Simulation summary

YTaO4 (space group Cmc21), no spin / r2SCAN / shear modulus 75 GPa / Young's modulus 185 GPa [experimental value: YTaO4 (P2/c): Young's modulus 182 GPa (film, nanoindentation)]
2H-WTe2 (space group P63/mmc), sheet, 2 layers / rev-vdW-DF2 / cleavage energy 0.38 J/m2
Na2VF4 (space group Cmmm) / r2SCAN+U / formation energy -2.97 eV/atom
tetragonal WMo₂ (space group I4/mmm), in the TiMo₂ lattice / PBEsol+SOC / density of states within about 0.2 eV of the Fermi level 0.559 states/eV per atom / mean Fermi velocity 7.182 10⁵ m/s
tetragonal WCoSi (space group P4₁22) / r2SCAN / density 12.41 g/cm³ / energy above competing phases 29 meV/atom / cohesive energy 6.11 eV/atom / states at Fermi level 0.58 per eV per atom
monoclinic RuAsP (space group P2/m) / HSE06 / computed band gap 0.68 eV [experimental value: RuAsP (phase not stated): optical gap 0.8 eV (298 K, approximate, sintered powder, diffuse reflectance)]
AlWRuC (space group P-6m2) / PBEsol / lowest optical phonon at the zone centre (negative if imaginary) 44.49 cm⁻¹
clinopyroxene LiGe₂VO₆ / r2SCAN+U / volume 11.1 Å³/atom [experimental value: volume 11.04 Å³/atom (diffraction)]